Task: estimate the r²SCAN result for cesium barium fluoride (Cs2BaF4) (space group I-42d, no. 122).
Answer: net magnetic moment 0.00 μB per atom

Task: estimate the AM05 result for c-BAs (+1.2% biaxial strain in the (110) plane).
Answer: volume 13.9 Å³ per atom
When unstrained BAs (F-43m) is measured, the volume is 13.63 Å³/atom (diffraction).

Q: What does PBE give for intermetallic FeCo4 (space group I4/mmm, no. 139)?
A: The lattice constant a is 2.494 Å and the lattice constant c is 17.79 Å.

Q: What does r²SCAN give for OsSbAs (space group Pmn2_1, no. 31)?
A: The density is 11.09 g/cm³, the energy above competing phases is 22 meV/atom and the cohesive energy is 4.66 eV/atom.

Task: estimate the r²SCAN+U result for thallium strontium cobalt oxide (TlSr2CoO5) (space group P4/mmm, no. 123).
Answer: formation energy -1.99 eV per atom

Q: What does a learned potential, on a structure that the potential relaxed and DFT didn't give for bismuth nickel rhenium oxide (BiNiReO6) (space group P-1, no. 2)?
A: The volume by a learned potential, on a structure that it relaxed and DFT didn't is 14.86 Å³ per atom, the formation energy by a learned potential, on a structure that it relaxed and DFT didn't is -1.394 eV per atom and the energy above rivals by a learned potential, on a structure that it relaxed and DFT didn't is 48 meV per atom.

Q: What does r²SCAN give for bismuth aluminum oxide (Bi2Al4O9) (space group Pbam, no. 55)?
A: The net magnetic moment is 0.00 μB per atom.

Q: What does HSE06 give for thallium copper selenide (TlCuSe) (space group P4/nmm, no. 129)?
A: The computed least direct gap is 1.57 eV, the density is 7.92 g/cm³ and the energy above competing phases is 6 meV/atom.

Task: estimate the HSE06 result for CaBe2F6 (space group P2).
Answer: computed least direct gap 10.18 eV, density 2.77 g/cm³ and energy above competing phases 74 meV/atom

Q: What does r²SCAN+D3 give for SbF3 (space group Pnma, no. 62)?
A: The formation energy is -2.49 eV per atom.
Experiment gives SbF3 (Ama2) a formation enthalpy of -217.2 kcal/mol (298 K).

Task: estimate the PBEsol result for rhodium palladium hydride (RhPdH2) (space group P4/nmm, no. 129).
Answer: net magnetic moment 0.00 μB per atom

Q: What does r²SCAN give for intermetallic LiIr (space group R3m, no. 160)?
A: The resistivity at 300 K of a square wire 8 nm wide in r2SCAN is 10.0 μΩ cm.